First-principles data

Rb3KAg2Sb2 (space group Pm) by r2SCAN+rVV10 => electron band mass 0.43 m_e
YInCu2O4 (space group #166), 2 + 2 superlattice by PET-OMat-S (machine-learned potential) => average volume per atom 15.0 Å^3/atom
Ti3NSe3 (space group #11) by r2SCAN => ΔH_f -1.42 eV per atom
C32H40N2S2 (space group #2) by HSE06 => computed band gap 2.41 eV
VPt2S3Se3 (space group #8), freestanding sheet, 2 layers by HSE06+D3(BJ) => computed band gap 0.83 eV
LaRh2Zn2 (space group #139) by r2SCAN => Fermi-level density of states 0.35 per eV per atom
AgCuSb2Se4 (space group #2) by HSE06 => computed band gap 1.28 eV
Li2Mn2O3 (space group #166) by r2SCAN+U => G 65 GPa, E-modulus 167 GPa
LuTc2 (space group #194) by r2SCAN => ħω_p (intraband, unscreened) 4.27 eV, lowest bulk plasmon energy 10.26 eV, quasi-static Q_LSPR (−ε_1/ε_2) at 633 nm 0.32, fraction of incident sunlight absorbed by an opaque specimen 33 %, T_vis of a 10 nm film 16 %, bandwidth of hyperbolic dispersion 0.00 eV
TlAcI (space group #164) by r2SCAN+rVV10 => computed monolayer energy gap 0.67 eV, computed minimum vertical band gap of the free-standing layer 0.73 eV, computed monolayer bandgap with SOC 0.53 eV
AsTeS2 (space group #1), (010) slab, outermost layer S, subsurface AsTe, from the bulk band edges by HSE06 => E_vac − E_CBM 4.02 eV
Hf2Zr2C3Cl2 (space group #164), gap: HSE06 by Meep, on r2SCAN+D4 => reticle-induced offset in best focus between two pitches 8.1 nm, dense-line contrast of the mask 99.8 %
Y4PdTeSe2 (space group #10) by r2SCAN+rVV10 => Fermi-level density of states 0.56 per eV per atom
Zr2N2S (space group #164) by r2SCAN => average volume per atom 14.6 Å^3/atom; vs experiment: volume 14.43 Å³/atom (diffraction)
KEuAg2Te4 (space group #99) by r2SCAN+rVV10 => ΔH_f -0.83 eV per atom
RbY(SeO3)2 (space group #62) by r2SCAN => rms displacement of Se along the a axis at 298 K 0.111 angstrom, root-mean-square displacement of selenium atoms along b at 298 K 0.099 angstrom, u_rms of Se along c at 298 K 0.136 angstrom, rms displacement of O along the a axis at 298 K 0.151 angstrom, root-mean-square displacement of oxygen atoms along b at 298 K 0.117 angstrom, u_rms of O along c at 298 K 0.153 angstrom
ilmenite zinc metastannate, at 300 K by r2SCAN => phonon thermal conductivity in the a direction inside one 100 nm grain 4.8 W/m·K, κ_L along b in a single 100 nm grain 4.8 W/m·K, intragranular κ_lat along the c axis (grain size 100 nm) 3.6 W/m·K
ZrCuAl (space group #74), Hf_Zr, 8.33% Hf by r2SCAN => unit cell dimension a 5.108 angstrom, cell length b 5.241 angstrom, lattice parameter c 7.233 angstrom, average distance from the impurity site to the 16 nearest atoms 3.048 angstrom, volume change per atom -0.227 %
barium stannate (space group #74) by LDA => ΔH_f -2.69 eV per atom
Yb2Ga (space group #62) by r2SCAN => reflectance at a wavelength of 450 nm 55 %, reflectance at a wavelength of 550 nm 55 %, reflectance at a wavelength of 633 nm 53 %, reflectance at a wavelength of 650 nm 53 %
YbRh2Si2 (space group I4/mmm) by r2SCAN => d_NN(Rh–Si) 2.38 angstrom, d_NN(Yb–Si) 3.11 angstrom
2H-tungsten diselenide, +1.2% shear strain between [11-20] and [1-100] by HISS => computed E_g^dir 2.124 eV; vs experiment: unstrained WSe2 (2H, P63/mmc): smallest direct gap 1.71 eV (77 K, A exciton transition energy, exciton binding not added)
NbIrAl2 (space group #123) by SCAN => density of states N(E) averaged over approximately E_F ± 0.2 eV 0.253 states/eV per atom, mean Fermi speed 7.024 10⁵ m/s
SrLaO2(O2) (space group #8), (100) slab, outermost layer O, subsurface O, O and La, from the bulk band edges by HSE06 => E_vac − E_CBM 5.48 eV
Ba4RhO6 (space group R-3c), (11-20) surface, ending in 2 Ba over 2 O by r2SCAN => surface formation energy 0.68 J/m^2
CaLaCuGa (space group F-43m) by r2SCAN => average volume per atom 24.5 Å^3/atom
Hf2Zr3TaN6 (space group #12) by r2SCAN => computed band gap including spin-orbit coupling 0.00 eV
Y3Ni2Sn4 (space group #12) by r2SCAN => Sn 5p electron count per atom (filled states) 3.0, tin 5p band centre (filled states only, Fermi level at zero) -2.67 eV
Y2Ni4GaSn3 (space group #115) by r2SCAN => Im ε_inter at ħω = 0.5 eV 68, Im ε_inter at ħω = 0.75 eV 39, Im ε_inter at ħω = 1 eV 22, Im ε_inter at ħω = 1.25 eV 15, Im ε_inter at ħω = 1.5 eV 14, Im ε_inter at ħω = 2 eV 11
SrPd4Sb2 (space group #136) by r2SCAN => d_NN(Pd–Sb) 2.68 angstrom, d_NN(Sr–Sb) 3.25 angstrom
PbBi6Te10 (space group #166) by HSE06 => computed E_g (direct) 0.84 eV, computed band gap including spin-orbit coupling 0.10 eV, computed E_g^dir (with SOC) 0.10 eV
MgZrN2 (space group #166) by PET-OMAD-S (machine-learned potential) => Debye temperature derived from elastic moduli 725.1 K